{"formula": "Cu5Zr3", "sg": "#4", "xc": "r2SCAN meta-GGA", "V/N [A^3/atom]": 15.8}
{"formula": "CoZn2TeO6", "sg": "#15", "xc": "r2SCAN+U", "V/N [A^3/atom]": 11.5}
{"formula": "Rh3Ca2", "sg": "#71", "xc": "r2SCAN meta-GGA", "V/N [A^3/atom]": 20.3}
{"formula": "GaNbO4", "sg": "P1", "case": "P1 order with 59% unlike pairs", "xc": "MACE-MPA-0 (machine-learned potential)", "V/N [A^3/atom]": 13.3, "experiment": "GaNbO4 (C2): volume 12.59 Å³/atom (diffraction)"}
{"formula": "tetragonal lanthanum vanadate", "xc": "PET-MAD-S 1.6 (machine-learned potential)", "V/N [A^3/atom]": 15.2, "experiment": "LaVO4 (P21/c): volume 13.91 Å³/atom (diffraction)"}
{"formula": "SnAlNaTeSe3", "sg": "#1", "case": "at a pressure of 2 GPa", "xc": "optB86b-vdW", "V/N [A^3/atom]": 27.9}
{"formula": "WGaCl6", "sg": "F-43m", "xc": "PET-MAD-S 1.6 (machine-learned potential)", "V/N [A^3/atom]": 27.8}
{"formula": "VNIBr3", "sg": "#2", "xc": "HSE06+D3(BJ)", "V/N [A^3/atom]": 27.5}